Ge3Te4 [R-3m], freestanding sheet, 1-layer by DFT (LDA) (remark: doubtful) → cleavage energy E_cl 0.3 J/m^2
ScF3 [Pm-3m], Zn on Sc's site by r²SCAN with HSE06 band edges → number of unpaired electrons in the +2 charge state 1, number of unpaired electrons in the +1 charge state 0.00, number of unpaired electrons in the 0 charge state 1, number of unpaired electrons in the -1 charge state 0.00
La4BiAs2Te [P2/m], neutral Bi-on-Te antisite defect, 32 atoms per supercell by DFT-r2SCAN → mean outward relaxation of the nearest neighbours around the defect -0.020 angstrom, largest atomic shift in the host crystal 0.021 angstrom
Sc4HfN5 [C2/m], neutral N vacancy defect by DFT-r2SCAN → change in net magnetic moment per vacancy 0.00 Bohr magnetons
GdAgGe [P-62m] by r²SCAN+D3 (remark: in its own antiferromagnetic order) → magnetic moment 0.0 μB/atom
C8H5BrN4 [P21/c] by r²SCAN+rVV10 → minimum carbon–hydrogen bond distance d_min 1.08 angstrom, minimum carbon–nitrogen bond distance d_min 1.33 angstrom, first-neighbor distance r(C–C) 1.39 angstrom, minimum carbon–bromine bond distance d_min 1.88 angstrom
NaPbB5O9 [P2_1/c], N substitutional on O, lattice site 4e (0.43, 0.63, 0.73), growth environment where the defect forms most readily by r²SCAN with HSE06 band edges → defect formation energy at the valence band maximum (q = +3) 0.87 eV, defect formation energy at the valence band maximum (q = +2) 1.19 eV, defect formation energy at the valence band maximum (q = +1) 2.01 eV, defect formation energy at the valence band maximum (q = 0) 2.92 eV, defect formation energy at the valence band maximum (q = -1) 4.56 eV
Be2HgZnTeSe3 [Cm], (001)-plane biaxial strain: +1.6% by DFT-r2SCAN → cell volume per atom 23 A^3/atom
KBaVO3(SeO3) [Pbcm] by derived from HSE06, and from the study of self-trapping (r²SCAN, with the carrier's self-interaction removed), with any spin-orbit correction → calculated bandgap with any SOC correction, minus the depth of the hole polaron level 1.15 eV
Sr2Pb [Fm-3m] by DFT-PBEsol → hole eff. mass (directional harmonic avg.) 0.422 m_0, arithmetic mean of the Voigt and Reuss shear moduli 15.19 GPa, polycrystalline Young's modulus (Hill) 37.86 GPa, C11 51.41 GPa, C12 11.62 GPa
rutile manganese(II) fluoride [P4_2/mnm] by vdW-DF3-opt2 → spin moment at the Mn site 4.13 Bohr magnetons [measured: ordered moment 5 μB (rutile, for Mn)]
Mo2Co [I4/mcm] by BEEF-vdW (remark: without LO-TO splitting) → highest phonon wavenumber at q = 0 (without LO–TO splitting) 322 cm^-1
zinc blende boron nitride by DFT-r2SCAN → minimum boron–nitrogen bond distance d_min 1.56 angstrom
Cr3Ti3Nb2O16 [P1] by r²SCAN+U → energy above the ground-state hull 113 meV atom⁻¹, mass density 4.44 g/cm^3
Tl3MoF7 [Cm] by r²SCAN+U → electron DOS mass m_de 0.97 m_0, CB effective density of states at room temperature 2.4e+19 per cm³, energy difference from the first conduction band to the next with the same spin 1.03 eV, separation between E_c↑ and E_c↓ 0.29 eV, m_h* 2.8 m_0, valence-band density-of-states effective mass 1.9 m_0
MnSbSe4 [C2/m], T = 300 K by r²SCAN+rVV10 → phonon frequency at 50% of cumulative κ_lat (grain size 100 nm) 62 cm^-1, phonon frequency at 90% of cumulative κ_lat (grain size 100 nm) 113 cm^-1
CoSi4 [P3_121], neutral Co vacancy defect, Si-rich limit, 30-atom supercell by DFT-HSE06 (remark: doubtful: it includes the strain energy of another functional's geometry) → defect formation enthalpy ΔH_f 3.0 eV
C12H13CuNO3 [P-1] by r²SCAN+rVV10 → V_zz at the N nucleus -8.29 ×10²¹ V/m², EFG asymmetry (N) 0.28, N quadrupolar coupling constant C_Q (absolute value) 4.10 MHz, highest N NQR frequency 3.36 MHz, V_zz at the Cu nucleus -13.8 ×10²¹ V/m², EFG asymmetry (Cu) 0.30
indium phosphide by PBEsol, at 300 K with vibrations, on the crystal relaxed again in that → cell volume per atom 26 A^3/atom [measured: volume 25.27 Å³/atom (diffraction)]
In4NAs2P [P3m1] by DFT (LDA) → cell volume per atom 24 A^3/atom
V8Zn [I4/mmm] by DFT-r2SCAN → calculated energy gap 0.0 eV
Ba5Bi5O13 [C2] by DFT-r2SCAN → Ba 5p PDOS per atom integrated over occupied states 5.9, mean energy of the filled barium 5p states measured from the valence band edge -12.33 eV, Bi 6s PDOS per atom integrated over occupied states 1.5, mean energy of the filled bismuth 6s states measured from the valence band edge -9.13 eV, Bi 6p PDOS per atom integrated over occupied states 1.5, mean energy of the filled bismuth 6p states measured from the valence band edge -4.27 eV
Li2CdGeS4 [I-4] by DFT-r2SCAN → enthalpy of formation -1.0 eV atom⁻¹
MgZr2Ga2 [P4/mbm] by anisotropic Eliashberg theory in r²SCAN → r2SCAN superconducting critical temperature from the anisotropic Eliashberg equations with any spin–orbit coupling (SOC) correction applied 0.0 K